{"formula": "Fe2VAl", "sg": "P4/mmm, tetragonal", "xc": "r²SCAN", "permittivity at 633 nm (ε1)": 17, "permittivity at 633 nm (ε2)": 39}
{"formula": "NbSeBr3", "sg": "P2/c, monoclinic", "case": "electrons as charge carriers", "xc": "HSE06 + spin-orbit coupling", "Seebeck coefficient at 900 K (doping 1e+18 per cm³) [μV/K]": -722, "Seebeck coefficient at 900 K (doping 1e+19 per cm³) [μV/K]": -524, "Seebeck coefficient at 900 K (doping 1e+20 per cm³) [μV/K]": -327, "Seebeck coefficient at 900 K (doping 1e+21 per cm³) [μV/K]": -134}
{"formula": "RuO2", "sg": "P42/mnm", "xc": "RPBE", "volume [Å³/atom]": 10.9, "measured": "volume = 10.46 Å³/atom (diffraction)"}
{"formula": "HfNb2O4", "sg": "I4_1/amd, tetragonal", "xc": "PBEsol+DMFT", "largest lasting moment of a d shell in the paramagnet [μB]": 0.128, "largest instantaneous moment of a d shell [μB]": 1.568, "mass enhancement of the quasiparticles": 1.187}
{"formula": "ScSbSe", "case": "thin film exposing the (110) face, thickness t ≈ 11 Å (ordered-cell indices)", "xc": "MS-B86bl", "calculated band gap [eV]": 0.00}
{"formula": "C16H16N2O4Zn", "sg": "P2/c, monoclinic", "xc": "r²SCAN+rVV10", "electrons per atom (filled shells, N 2p)": 3.7, "band centre from the valence band top (filled shells, N 2p) [eV]": -4.62, "electrons per atom (filled shells, H 1s)": 0.7, "band centre from the valence band top (filled shells, H 1s) [eV]": -5.26, "electrons per atom (filled shells, Zn 3d)": 9.9, "band centre from the valence band top (filled shells, Zn 3d) [eV]": -4.32}
{"formula": "MgHf2Zn2", "sg": "P4/mbm", "xc": "r²SCAN", "volume [Å³/atom]": 18.5}
{"formula": "Hf4NbRh3", "sg": "Pmmm, orthorhombic", "xc": "r²SCAN", "reflectance (450 nm) [%]": 50, "reflectance (550 nm) [%]": 56, "reflectance (633 nm) [%]": 60, "reflectance (650 nm) [%]": 61}
{"formula": "alpha-Si3N4", "sg": "P31c, trigonal", "case": "vacancy on the silicon sublattice, 6c site at fractional coordinates (0.08, 0.51, 0), growth optimized for forming this defect", "xc": "r²SCAN with HSE06 band edges", "remark": "further charges may be stable", "formation energy with Fermi level at valence band top (charge +4) [eV]": 6.22, "formation energy with Fermi level at valence band top (charge +3) [eV]": 6.03, "formation energy with Fermi level at valence band top (charge +2) [eV]": 6.74, "formation energy with Fermi level at valence band top (charge +1) [eV]": 8.17, "formation energy with Fermi level at valence band top (charge 0) [eV]": 9.10, "formation energy with Fermi level at valence band top (charge -1) [eV]": 10.61}
{"formula": "V5Si3", "sg": "P6_3/mcm, hexagonal", "xc": "r²SCAN", "density [g/cm³]": 5.36, "measured": "density = 5.27 g/cm³ (hexagonal, Mn5Si3 type, phase marked (C) in the table)"}
{"formula": "CeSbOS2", "sg": "P2_1/m, monoclinic", "xc": "r²SCAN+rVV10", "electrons per atom (filled shells, Ce 5d)": 1.3, "band centre from the Fermi level (filled shells, Ce 5d) [eV]": -4.59, "electrons per atom (filled shells, Ce 4f)": 1.1, "band centre from the Fermi level (filled shells, Ce 4f) [eV]": -0.84, "electrons per atom (filled shells, Sb 5s)": 1.8, "band centre from the Fermi level (filled shells, Sb 5s) [eV]": -9.63}
{"formula": "ScMg8", "sg": "I4/mmm", "xc": "r²SCAN", "colour CIELAB (L*)": 91, "colour CIELAB (a*)": 0.00, "colour CIELAB (b*)": 0.00, "colour CIELAB (C*)": 0.00}
{"formula": "YScAlN3", "sg": "P3m1, trigonal", "case": "+2.4% strain applied along the [1-100] axis", "xc": "r²SCAN", "mean transverse strain [%]": -0.601}
{"formula": "wurtzite BeO", "sg": "P63mc", "case": "Li on Be's site next to interstitial H", "xc": "HSE06", "net spin moment (charge +1) [μB]": 1, "net spin moment (charge 0) [μB]": 0, "net spin moment (charge -2) [μB]": 0}
{"formula": "Cs2AgTaS4", "sg": "Fddd, orthorhombic", "case": "absolute temperature 300 K", "xc": "r²SCAN+rVV10", "median speed (heat carriers along the best direction) [km/s]": 1.3, "median lifetime (heat carriers along the best direction) [ps]": 2.2}
{"formula": "C15H19NO2", "sg": "P-1", "xc": "r²SCAN+rVV10", "energy above hull [meV/atom]": 165, "cohesive energy [eV/atom]": 4.76, "density [g/cm³]": 1.41}
{"formula": "K8At5Br3", "sg": "R-3m, rhombohedral", "case": "lithium interstitial", "xc": "r²SCAN+rVV10 with HSE06 band edges", "transition level above valence band (+1/0) [eV]": 3.85, "transition level below conduction band (+1/0) [eV]": 0.16}
{"formula": "Mg3Ni2", "sg": "R-3", "xc": "r²SCAN", "remark": "metallic, and in good metals electrons carry most of the heat", "bulk over shear modulus": 2.34, "longitudinal sound speed [km/s]": 5.20, "transverse sound speed [km/s]": 2.71, "mean sound speed [km/s]": 3.04, "Debye temperature [K]": 358, "minimum lattice thermal conductivity [W/(m K)]": 0.93}
{"formula": "Nb3Os/Ge(110) interface", "xc": "r²SCAN", "interface energy [J/m²]": 0.76}
{"formula": "CsLuAu2Sb2", "sg": "P-3m1, trigonal", "xc": "r²SCAN", "energy of formation [eV/atom]": -0.75}
{"formula": "FeCoB", "sg": "Fmmm", "xc": "r²SCAN", "states at the Fermi level [per eV per atom]": 0.51}
{"formula": "BaSr2CdO4", "sg": "Cmcm, orthorhombic", "xc": "r²SCAN shifted to the HSE06 gap", "refractive index at 589 nm (along a)": 1.97, "refractive index at 589 nm (along b)": 1.98, "refractive index at 589 nm (along c)": 1.94}
{"formula": "Ru2Al3", "sg": "I4/mmm, tetragonal", "case": "-1% isotropic strain within the (001) plane", "xc": "r²SCAN", "volume [Å³/atom]": 13.3}
{"formula": "In2O3(110) [Ia-3] with a TaP(103) [I4_1md] overlayer", "xc": "r²SCAN+rVV10 with HSE06 band edges", "remark": "this method failed a lab check: a barrier's change between two metals on one substrate", "electron barrier [eV]": -0.211, "hole barrier [eV]": 2.81}